Q: What does r2SCAN give for Sc2Mg2O5 (space group P-3)?
A: The formation energy is -3.40 eV/atom.

Task: estimate the r2SCAN+U result for MoGaO4 (space group I4_1md).
Answer: formation energy -2.03 eV/atom

Task: estimate the r2SCAN+U result for RbMnO2 (space group I-42d).
Answer: formation energy -1.79 eV/atom

Task: estimate the r2SCAN result for Co2LaAs2 (space group I4/mmm).
Answer: formation energy -0.76 eV/atom

Task: estimate the r2SCAN result for orthorhombic Y2TiO5 (space group Pnma).
Answer: formation energy -3.71 eV/atom

Task: estimate the r2SCAN result for Os6VTiB16 (space group R3m).
Answer: formation energy -0.35 eV/atom

Task: estimate the PET-OMat-S+D3(BJ) (machine-learned potential) result for In2Ga3P4As (space group Imm2).
Answer: formation energy -0.29 eV/atom

Q: What does r2SCAN+U give for BaCuP2O7 (space group P-1)?
A: The formation energy is -2.54 eV/atom.

Q: What does r2SCAN+rVV10 give for CuSmSrSe3 (space group Cmcm)?
A: The formation energy is -1.80 eV/atom.

Q: What does MACE-MPA-0 (machine-learned potential) give for cubic perovskite NbBaO3?
A: The formation energy is -2.91 eV/atom.

Q: What does r2SCAN give for Ni15ZrSi4 (space group P4/mmm)?
A: The formation energy is -0.41 eV/atom.

Task: estimate the r2SCAN result for Zr9C (space group P63/mmc).
Answer: formation energy -0.19 eV/atom

Q: What does r2SCAN give for VNbP (space group P-62m)?
A: The formation energy is -0.96 eV/atom.

Q: What does r2SCAN give for YMg2Au3 (space group P-3m1)?
A: The formation energy is -0.73 eV/atom.

Task: estimate the PBEsol result for AgSr2Sb (space group R-3m).
Answer: formation energy -0.69 eV/atom

Task: estimate the LDA result for Ru3Ir3Nb2 (space group P-3m1).
Answer: formation energy -0.35 eV/atom

Task: estimate the LDA result for AuSi (space group Pnma) (remark: doubtful: it includes the strain energy of another functional's geometry).
Answer: formation energy 0.04 eV/atom

Q: What does r2SCAN give for GaPdHf2 (space group Amm2)?
A: The formation energy is -0.59 eV/atom.

Task: estimate the PBEsol+D3 result for Rb4Br2IClF4 (space group Amm2) (remark: doubtful: it includes the strain energy of another functional's geometry).
Answer: formation energy -1.98 eV/atom

Q: What does r2SCAN give for LaC8 (space group P6/mmm)?
A: The formation energy is -0.18 eV/atom.

Task: estimate the MS-B86bl result for Zn3Au4La (space group P4/mmm) (remark: doubtful: it includes the strain energy of another functional's geometry).
Answer: formation energy -0.41 eV/atom

Q: What does r2SCAN give for CuCaNaCl4 (space group P4_122)?
A: The formation energy is -1.90 eV/atom.

Q: What does r2SCAN+U give for Sr16Ti9Tc7O48 (space group Fm-3m)?
A: The formation energy is -3.05 eV/atom.

Q: What does r2SCAN+rVV10 give for IBr3Cl2 (space group C2/c)?
A: The formation energy is -0.11 eV/atom.

Task: estimate the r2SCAN result for CaMg(PO4)F (space group C2/c).
Answer: formation energy -3.23 eV/atom

Task: estimate the r2SCAN+rVV10 result for ErSb (erbium antimonide) (space group Pm-3m).
Answer: formation energy -0.91 eV/atom
Experimentally, ErSb (Fm-3m) has a formation enthalpy of -226.7 kJ/mol, or -1.175 eV/atom (EMF).

Q: What does r2SCAN give for Ga2Nb2Ta (space group P4/mbm)?
A: The formation energy is -0.45 eV/atom.

Task: estimate the r2SCAN+rVV10 result for K3NbS4 (space group Pnma).
Answer: formation energy -1.45 eV/atom

Q: What does r2SCAN give for NaLa(SO4)2 (sodium lanthanum sulfate) (space group P-1)?
A: The formation energy is -2.26 eV/atom.

Task: estimate the r2SCAN result for SnSr2F8 (space group C2/m).
Answer: formation energy -3.57 eV/atom

Q: What does r2SCAN+U give for monoclinic nickel arsenate?
A: The formation energy is -1.41 eV/atom.
As measured, Ni3(AsO4)2 (phase not stated) has a formation enthalpy of -1849.3 kJ/mol (298.15 K).

Q: What does r2SCAN give for ordered Sr2Pd3ZnAl3.5Ga0.5 (space group I-42m)?
A: The formation energy is -0.64 eV/atom.